Simulation summary

[non-SCC DFTB (tight binding)] β-cristobalite SiO2 (space group I-42d), +1% uniaxial strain along [001]: elastic strain energy = 0.375 meV per atom, longitudinal stress in uniaxial tension (+) or compression (−) = 0.870 GPa
[PBEsol] CaZn2P2 (space group P-3m1, no. 164), pressurized to 20 GPa: lowest optical phonon frequency at Γ (imaginary shown as negative) = 112.4 cm⁻¹, average κL at 300 K = 13.60 W m⁻¹ K⁻¹, phonon thermal conductivity perpendicular to the c-axis at 300 K = 15.26 W m⁻¹ K⁻¹, lattice thermal conductivity parallel to c (300 K) = 10.29 W m⁻¹ K⁻¹, average lattice thermal conductivity of the isotopically pure crystal at 300 K = 14.20 W m⁻¹ K⁻¹ [lab value: CaZn2P2 (P-3m1) at ambient pressure: thermal conductivity = 3.3 W/(m K) (295 K, experimental lattice thermal conductivity)]
[PBEsol] Mg6Bi3As (space group Cm, no. 8): average distance between Bi and its 7 nearest neighbours = 2.996 angstrom, average distance between As and its 7 nearest neighbours = 2.850 angstrom
[r²SCAN+rVV10] Cs2LuAuI6 (space group Fm-3m): magnetic moment per atom = 0.00 Bohr magnetons per atom